First-principles data

* Tl2Ca2PuO6 (C2/m): HSE06 hybrid DFT computed band gap 2.22 eV
* AmVSiO5 (P-1): HSE06 hybrid DFT computed band gap 2.06 eV
* MnCdTe2 (P-4m2): PBEsol+SOC (remark: doubtful: the gap is so narrow that the bands may be crossed or inverted) computed band gap 0.08 eV [experimental value: MnCdTe2 (alloy, F-43m): band gap = 2.1 eV (293 K, optical absorption edge)]
* LaYZr2O7 (Imma): HSE06 hybrid DFT computed band gap 4.98 eV
* Cd7HgS7Se (R3m): r2SCAN-L computed band gap 0.47 eV
* Sb (I4/mmm): SCAN computed band gap 0.00 eV [experimental value: Sb (amorphous): band gap = 0.1 eV]
* LaHfNO2 (Pmma): LAK computed band gap 1.80 eV [experimental value: LaHfNO2 (Pnma): band gap = 3.35 eV]
* Y6Mg3O2N2Se6F2 (P-1): HSE06 hybrid DFT computed band gap 3.51 eV